Calculated properties

Within HSE06, Pd3In (#221) (+1.5% isotropic strain within the (111) plane) (remark: without LO-TO splitting) is found to have a highest zone-center phonon frequency of 189 cm-1.
AgRbK2OI2 (I4mm) was studied in r2SCAN+D3(BJ), where its mean electron effective mass equals 0.39 m_e.
Within r2SCAN, La6RhIrPt2 (#146) is found to have an interband ε2 (0.5 eV) of 58, an interband ε2 (0.75 eV) of 45, an interband ε2 (1 eV) of 33, an interband ε2 (1.25 eV) of 27, an interband ε2 (1.5 eV) of 21 and an interband ε2 (2 eV) of 14.
Within r2SCAN, ordered ZnTe0.2Se0.8 (#160) (remark: signs depend on the cell's orientation) is found to have an ions' part of the Pockels coefficient (r33) of -0.06 pm/V, an ions' part of the Pockels coefficient (r22) of 0.16 pm/V, an ions' part of the Pockels coefficient (r13) of 0.12 pm/V and an ions' part of the Pockels coefficient (r51) of 0.10 pm/V.
Sr2Ca2Au (#12) was studied in r2SCAN, where its nearest neighbours (Au–Au) equals 3.06 Å, its nearest neighbours (Ca–Au) equals 3.06 Å and its nearest neighbours (Sr–Au) equals 3.11 Å.
Within r2SCAN with HSE06 band edges, substitutional nickel on the zinc site in KZn4P3 (#166) (Wyckoff position 6c at (0, 0, 0.2), growth conditions giving the defect its lowest formation energy) is found to have a formation energy with Fermi level in mid gap of 0.71 eV.
Within r2SCAN with hybrid band edges, a 4H-SiC channel with a Be0.6Zr0.4O1.4 dielectric (remark: a learned potential made the glass; this method failed a lab check: barrier for electrons) is found to have an electron barrier of 0.929 eV.
Within r2SCAN+U, Ca4Mn3AlO10 (#6) is found to have a hole mass (along b) of 0.97 m_e, a hole mass (at 2° from a) of 3.1 m_e and a hole mass (at 2° from the normal to the ab plane) of 7.5 m_e.
Ag5Se (#189) was studied in vdW-DF2, where its density of states within about 0.2 eV of the Fermi level equals 0.235 states/eV per atom.
Within MS-PBEl, substitutional magnesium on the copper site in orthorhombic copper metagermanate (with 12.5% magnesium) (remark: not the ground state; doubtful: the moment doesn't fit the electron count, so bands are partly filled on this k-mesh) is found to have a net spin moment of the cell of 5.958 μB and a largest spin moment on one atom of 0.701 μB.
a cubic lanthanum dihydride (111)/trigonal CaMg2Sb2(0001) junction was studied in r2SCAN+rVV10 (remark: this method failed a lab check: work of separation), where its work of separation equals 0.96 J/m².
Within r2SCAN+U shifted to the HSE06 gap, SrBiCoRuO6 (#7) is found to have a computed onset above band gap of 0.28 eV, an onset of direct absorption at 10 per μm of 2.36 eV, a direct absorption at 589 nm of 0.00 per μm and an efficiency of an ideal solar cell 0.5 μm thick by direct absorption of 15.1 %.
Fe5Si3 (#229) was studied in r2SCAN, where its field gradient Vzz (Si) equals -1.77 ×10²¹ V/m² and its field gradient's asymmetry (Si) equals 0.00.
a-(Al2O3)0.316(HfO2)0.342(BaO)0.211(SiO2)0.132 was studied in r2SCAN (remark: a learned potential made the glass), where its static dielectric constant equals 12.215.
ordered Cd0.2Zn0.8Se (#119) was studied in r2SCAN shifted to the HSE06 gap, where its refractive index at long wavelengths equals 2.47, its electronic permittivity equals 6.12, its refractive index at 589 nm equals 2.74, its birefringence at long wavelengths equals 0.010, its birefringence at 589 nm equals 0.033 and its onset of direct absorption at 1 per μm equals 2.16 eV.
GaTe (Cmc21) was studied in r2SCAN+D4, where its bulk modulus equals 22 GPa. In experiments on GaTe (C2/m), the bulk modulus is 30 GPa (lattice constants under pressure).